formula	symmetry	system	theory	remark	result	measured
rhombohedral UIn2NaI6	R3	-	r2SCAN+U	-	I 5p orbital occupancy per atom 5.3; VBM-referenced center of mass of the occupied I 5p partial DOS -2.51 eV	-
Ag$_2$MgGeO$_4$	I$\bar{4}$, No. 82	-	r2SCAN with spin–orbit coupling	The undoped crystal's own electrons and holes change the coefficient by 10 μV/K or more up to 10¹⁸ per cm³ at 600 K and up to 10²⁰ at 900 K, and the second set's often at heavier doping and lower temperature too. Those values, of which some even have their sign reversed, hang on the gap, and on giving electrons and holes the same relaxation time. r2SCAN usually makes a gap too narrow. HSE06 gives these bands a gap of 1.93 eV	undoped Seebeck coefficient at 600 K -530 μV K⁻¹; undoped Seebeck coefficient at 900 K -367 μV K⁻¹	-
RbPaS$_3$	Pm$\bar{3}$m, No. 221	P$_\text{S}$	r2SCAN+rVV10 with HSE06 band edges	-	ZPL energy for electron capture by the 0 charge state 1.27 eV; lattice relaxation energy for electron capture by the 0 charge state 0.40 eV; mean phonon energy ħω for electron capture at q = 0 26 meV; lower limit on the Huang–Rhys factor for electron capture by a center of charge 0 15.4; classical energy barrier to non-radiative electron capture by the defect in charge state 0 0.47 eV; PL band maximum ħω_max for radiative capture of a CBM electron in charge state 0 0.87 eV	-
Ag2GaAlSe4	I-4	at 300 K	r2SCAN+rVV10	-	a-axis lattice thermal conductivity of a single 100 nm grain 0.62 W/(m·K); lattice thermal conductivity κ$_L$ of an individual 100 nm crystallite along the b axis 0.62 W/(m·K); c-axis lattice thermal conductivity of a single 100 nm grain 0.52 W/(m·K)	-
K$_3$Ag$_3$As$_2$	R$\bar{3}$m, No. 166	Ag$_\text{K}$, Wyckoff 6c, x = 0, y = 0, z = 0.41	r2SCAN+rVV10 with HSE06 band edges	-	unpaired-spin count for q = 0 0.00; unpaired-spin count for q = -1 1	-
K$_2$Eu$_2$BiSb	P4mm, No. 99	-	r2SCAN+rVV10	-	electron effective mass 0.86 m_0	-
NaGdAs$_2$O$_7$	C2, No. 5	-	r2SCAN meta-GGA	-	formation energy -2.12 eV atom⁻¹	-
CsK5I6	C2/m	-	r2SCAN+rVV10	-	mean Cs Bader volume 40.1 Å3; mean K Bader volume 23.4 Å3; mean I Bader volume 63.6 Å3	-
MgTiPt$_6$	P4/mmm, No. 123	-	r2SCAN meta-GGA	-	calculated E$_{gap}$ with SO coupling 0.00 eV	-
AgBeCl$_4$	I$\bar{4}$, No. 82	-	HSE06 hybrid DFT	-	calculated energy gap 1.34 eV	-
MgGeN$_2$ (magnesium germanium nitride)	I$\bar{4}$2d, No. 122	-	HSE06 hybrid DFT	-	calculated energy gap 4.00 eV	MgGeN2 (Pna21): band gap 4.28 eV (film, optical transmittance)
melt-quenched amorphous In$_{12}$Te$_{88}$ (at.%)	-	-	r2SCAN+rVV10	a learned potential made the glass	dens. 5.776 g/cm^3; E 19.762 GPa; average number of nearest neighbors per atom 2.647; mean nearest-neighbour bond distance 2.864 Å; energy of formation from the elements -0.006 eV atom⁻¹	-
BiHgO$_3$	R$\bar{3}$c, No. 167	-	r2SCAN meta-GGA	-	bulk modulus B$_0$ 130 GPa	-
C6H4BO2Cl	C2/c	-	r2SCAN+rVV10	-	distance to the convex hull 235 meV atom⁻¹; energy of cohesion 5.41 eV atom⁻¹; crystallographic density D$_x$ 1.67 g/cm^3	-
CaYRu$_2$Si$_4$	Pm, No. 6	-	r2SCAN meta-GGA	-	plasma frequency 3.34 eV; √⟨v_F²⟩ 4.72 ×10⁵ m/s; bulk resistivity × electron mean free path 24.0 ×10⁻¹⁶ Ω m²; lowest plasma frequency ω$_p$ 1.99 eV; largest principal plasma frequency 4.04 eV; ρλ product along the best axis 16.0 ×10⁻¹⁶ Ω m²	-
Mg2PtIn	P4/mmm	-	r2SCAN meta-GGA	-	electric field gradient V$_{zz}$ at Mg 0.43 ×10²¹ V/m²; EFG asymmetry parameter η at the Mg site 0.00; size of the Mg NMR quadrupolar coupling C$_Q$ 2.07 MHz; highest ν$_{NQR}$(Mg) 0.621 MHz	-
InAlP2	P-4m2	holes	HSE06 with spin–orbit coupling	-	maximum PF/τ at 300 K with a Seebeck coefficient of at least 100 μV/K in magnitude 9.0 ×10¹⁰ W/(m K² s); maximum PF/τ at 600 K with a Seebeck coefficient of at least 100 μV/K in magnitude 39 ×10¹⁰ W/(m K² s)	-
AgInBr$_4$	P$\bar{4}$2c, No. 112	-	r2SCAN+rVV10	-	Ag 4d orbital occupancy per atom 9.9; VBM-referenced center of mass of the occupied Ag 4d partial DOS -1.75 eV; In 5s orbital occupancy per atom 0.9; VBM-referenced center of mass of the occupied In 5s partial DOS -6.16 eV; In 5p orbital occupancy per atom 1.4; Br 4p orbital occupancy per atom 5.4	-
RbGeI$_3$ (rubidium germanium iodide)	P2$_1$2$_1$2$_1$, No. 19	-	r2SCAN+rVV10	-	formation energy -0.89 eV atom⁻¹	-
Fe$_3$NiP$_2$	Pmc2$_1$, No. 26	-	r2SCAN meta-GGA	-	average Fe Bader charge 0.36 e; average Ni Bader charge 0.25 e; average P Bader charge -0.67 e	-
SrHfPt	P4/nmm, No. 129	-	SevenNet-0 (machine-learned potential)	doubtful: it relaxed to a cell whose proportions differ from the given one's by over 8%; without LO-TO splitting	highest-frequency Γ mode without LO–TO splitting 152 1/cm	-
α-manganese orthosilicate	-	-	PBE+U	-	formation energy -2.55 eV atom⁻¹	formation enthalpy -1730.5 kJ/mol (298 K)
Pd2SeS	P-4m2	-	r2SCAN meta-GGA	-	volume per atom 20.3 Å³/atom	-
LiMnO$_2$ (lithium manganese(III) oxide)	Pmmn, No. 59	-	HSE06 hybrid DFT	-	calculated minimum direct energy gap 3.57 eV; crystallographic density D$_x$ 4.25 g/cm^3; formation energy with respect to competing phases -46 meV atom⁻¹	density 4.2 g/cm³ (orthorhombic)